Computed values

HSEsol predicts that Cd4Se3S in Pmn21 has a theoretical least direct gap of 1.62 eV, a theoretical band gap with spin-orbit coupling of 1.51 eV, a density of 5.51 g/cm³ and an energy above competing phases of 2 meV/atom.

HSE06 gives cesium lead niobium chloride (Cs2PbNb6Cl18) in R-3 a theoretical least direct gap of 1.62 eV, a theoretical band gap with spin-orbit coupling of 1.55 eV and a theoretical least direct gap with spin-orbit coupling of 1.59 eV.

HSE06 gives C10H12CuN4O6 in P-1 a theoretical least direct gap of 3.64 eV.

HSE06 gives rubidium sodium magnesium bromide (Rb3Na3MgBr8) in R-3m a theoretical least direct gap of 5.26 eV, a theoretical band gap with spin-orbit coupling of 5.09 eV and a theoretical least direct gap with spin-orbit coupling of 5.09 eV.

G₀W₀@PBE gives lead bismuth selenide (Pb7Bi4Se13) in C2/m (r2SCAN+rVV10 optimized structure) a theoretical least direct gap of 0.85 eV. Experiment gives it an optical gap of 0.23 eV (at an unstated temperature, by diffuse reflectance).

HSE06, corrected for spin-orbit coupling gives SnGeS3 in P21/c a theoretical least direct gap of 2.53 eV. Experiment gives SnGeS3 (P21/c) a band gap of 2.23 eV.

r2SCAN+U predicts that rubidium sodium plutonium fluoride (Rb3Na2PuF9) in P-3m1 has a theoretical least direct gap of 2.03 eV and a theoretical band gap with spin-orbit coupling of 2.28 eV.

HSE06 predicts that K2NaIrCl6 in I4/m has a theoretical least direct gap of 3.34 eV, a theoretical band gap with spin-orbit coupling of 3.15 eV and a theoretical least direct gap with spin-orbit coupling of 3.15 eV.

HSE06 gives InNpSnCl6 in P-31c a theoretical least direct gap of 3.46 eV.

HSE06 predicts that HfP2O7 (hafnium pyrophosphate) in P212121 has a theoretical least direct gap of 7.32 eV and a theoretical band gap with spin-orbit coupling of 7.23 eV.

GW (G₀W₀@r2SCAN) predicts that AlZnPS in R3m has a theoretical least direct gap of 3.47 eV, a quasiparticle weight at valence top of 0.78, a quasiparticle weight at conduction bottom of 0.81, a theoretical band gap with spin-orbit coupling of 3.39 eV and a theoretical least direct gap with spin-orbit coupling of 3.45 eV.

HSE06 gives magnesium cadmium zinc sulfide (MgCdZn2S4) in I-42m a theoretical least direct gap of 3.21 eV.